First-principles data

La<sub>2</sub>YCu<sub>2</sub> [P4/mbm, #127] was studied in DFT (r2SCAN), where its volume equals 26 A^3/atom.
Within DFT (r2SCAN), BaPd2Al5 [P4mm] is found to have a volume of 20 A^3/atom.
EuGdH<sub>4</sub> [P4/mmm, #123] was studied in DFT (r2SCAN), where its volume equals 13 A^3/atom.
Within DFT (PBEsol), Sr2TiNbO6 [I4/m] (+1% uniaxial strain along [110]) is found to have a volume of 12 A^3/atom.
In the lab, ZrGeO4 (I41/a) shows a volume of 10.41 Å³/atom (diffraction). ZrGeO<sub>4</sub> [Cmmm, #65] was studied in DFT (r2SCAN), where its volume equals 11 A^3/atom.
Within r2SCAN+rVV10, Bi2S5 [Ama2] is found to have a volume of 27 A^3/atom.
Ba3Y4O9 [R-3m] was studied in r2SCAN+rVV10, where its volume equals 17 A^3/atom.
AuCuAgS<sub>2</sub> [P4/mmm, #123] (superlattice, 1/1 stacking) was studied in PET-OMat-S (machine-learned potential), where its volume equals 20 A^3/atom.
Cr4GeSe8 [R-3m] was studied in DFT (r2SCAN), where its volume equals 22 A^3/atom.
A random substitutional alloy of NiRh<sub>0.5</sub>Mn<sub>0.5</sub>F<sub>6</sub> [R-3, #148] was studied in r2SCAN+U, where its volume equals 12 A^3/atom.
Sc<sub>2</sub>Zr<sub>3</sub>Ni<sub>4</sub> [P2<sub>1</sub>/c, #14] was studied in DFT (r2SCAN), where its volume equals 17 A^3/atom.
Within PBE0, Ti<sub>3</sub>SnO<sub>8</sub> [Cmmm, #65] is found to have a volume of 11 A^3/atom.